MnRhZn2 (space group I4/mmm) / r2SCAN / energy above hull (E_hull): 0.0 meV per atom / cohesive energy per atom: 3.30 eV atom⁻¹ / total DOS at the Fermi energy: 0.31 per eV per atom / bare electronic specific heat coefficient γ: 2.88 mJ/(mol K²) / density ρ: 8.73 g/cm^3
Ba6IrAg (space group P-31c) / r2SCAN / energy above hull (E_hull): 23 meV per atom / cohesive energy per atom: 2.97 eV atom⁻¹ / total DOS at the Fermi energy: 0.76 per eV per atom / bare electronic specific heat coefficient γ: 14.40 mJ/(mol K²) / density ρ: 4.50 g/cm^3 / formation energy per atom including spin-orbit coupling: -0.174 eV atom⁻¹
TiRuC (space group P-62m) / r2SCAN / energy above hull (E_hull): 328 meV per atom / cohesive energy per atom: 6.52 eV atom⁻¹ / total DOS at the Fermi energy: 0.60 per eV per atom / bare electronic specific heat coefficient γ: 4.23 mJ/(mol K²) / density ρ: 8.11 g/cm^3
ScTaP (space group Pnma) / r2SCAN / energy above hull (E_hull): 47 meV per atom / cohesive energy per atom: 6.21 eV atom⁻¹ / total DOS at the Fermi energy: 0.39 per eV per atom / bare electronic specific heat coefficient γ: 2.73 mJ/(mol K²) / density ρ: 8.40 g/cm^3 / formation energy per atom including spin-orbit coupling: -1.084 eV atom⁻¹
U2Ir3Si5 (space group Ibam) / r2SCAN / energy above hull (E_hull): 0.0 meV per atom / cohesive energy per atom: 6.42 eV atom⁻¹ / total DOS at the Fermi energy: 0.53 per eV per atom / bare electronic specific heat coefficient γ: 12.4 mJ/(mol K²) / density ρ: 11.81 g/cm^3 / formation energy per atom including spin-orbit coupling: -0.859 eV atom⁻¹
In2Bi (space group Immm) / r²SCAN+rVV10 / energy above hull (E_hull): 44 meV per atom / cohesive energy per atom: 2.60 eV atom⁻¹ / total DOS at the Fermi energy: 0.50 per eV per atom / bare electronic specific heat coefficient γ: 3.57 mJ/(mol K²) / density ρ: 8.45 g/cm^3 / formation energy per atom including spin-orbit coupling: 0.016 eV atom⁻¹; vs experiment: In2Bi (P63/mmc): Sommerfeld coefficient 10.62 mJ/(mol K²) (at a low temperature, by relaxation calorimetry, on a polycrystal)
Ba2IrPdZn6 (space group Fm-3m) / r2SCAN / energy above hull (E_hull): 26 meV per atom / cohesive energy per atom: 2.80 eV atom⁻¹ / total DOS at the Fermi energy: 0.22 per eV per atom / bare electronic specific heat coefficient γ: 5.2 mJ/(mol K²) / density ρ: 6.91 g/cm^3 / formation energy per atom including spin-orbit coupling: -0.380 eV atom⁻¹
Ca2Zn2Ga3 (space group C2/m) / r2SCAN / energy above hull (E_hull): 105 meV per atom / cohesive energy per atom: 2.62 eV atom⁻¹ / total DOS at the Fermi energy: 0.41 per eV per atom / bare electronic specific heat coefficient γ: 6.79 mJ/(mol K²) / density ρ: 4.95 g/cm^3